Simulation summary

Q: What does r2SCAN meta-GGA give for Ca2AgAu3Ge4 in P-4m2?
A: The cell volume per atom is 20.6 Å3/atom.

Task: estimate the HSE06 hybrid DFT result for W2RuAl in I4/mmm.
Answer: cell volume per atom 14.7 Å3/atom

Task: estimate the r2SCANh result for BaCu2S2 in I41/amd.
Answer: cell volume per atom 25.0 Å3/atom
When BaCu2S2 (Pnma) is measured, the volume is 19.51 Å³/atom (diffraction).

Q: What does vdW-DF3-opt1 give for Ru2CoAl4 in R-3m?
A: The cell volume per atom is 14.2 Å3/atom.

Q: What does r2SCAN meta-GGA give for MgLa2TaO6 in R-3?
A: The cell volume per atom is 12.7 Å3/atom.

Q: What does r2SCAN meta-GGA give for Ba2Y2S5 in P21/m?
A: The cell volume per atom is 27.4 Å3/atom.

Task: estimate the r2SCAN+rVV10 result for BaGe in I41/amd.
Answer: cell volume per atom 32.9 Å3/atom
Experiment gives BaGe (Cmcm) a volume of 32.45 Å³/atom (diffraction).

Task: estimate the DFT (PBEsol) result for CsHF in C2/m ([100] axis strained uniaxially by -1.5%).
Answer: cell volume per atom 22.6 Å3/atom

Q: What does DFT (PBEsol) give for Cu2InAlS2Se2 in C2?
A: The cell volume per atom is 20.9 Å3/atom.

Task: estimate the r2SCAN meta-GGA result for LaCuSi2 in Cmcm.
Answer: cell volume per atom 18.7 Å3/atom

Task: estimate the r2SCAN meta-GGA result for K2SnF8 in C2/m.
Answer: cell volume per atom 17.3 Å3/atom

Q: What does r2SCAN meta-GGA give for Au8SnSb2 in P-1?
A: The cell volume per atom is 20.9 Å3/atom.

Q: What does mBEEF give for WC-type ZrTe ((10-10) biaxial strain, ε = +1.6%)?
A: The cell volume per atom is 24.0 Å3/atom.
In the lab, unstrained ZrTe (P-6m2) shows a volume of 23.68 Å³/atom (diffraction).

Q: What does r2SCAN meta-GGA give for Ga3Al2Bi3Sb2 in C2 ((001) biaxial strain, ε = +2.4%)?
A: The cell volume per atom is 31.8 Å3/atom.

Q: What does r2SCAN+rVV10 give for Cs5RbIn2Bi2As2 in C2/m?
A: The cell volume per atom is 46.6 Å3/atom.

Q: What does DFT (PBEsol) give for Ca2ScO3F in P4/nmm?
A: The cell volume per atom is 13.6 Å3/atom.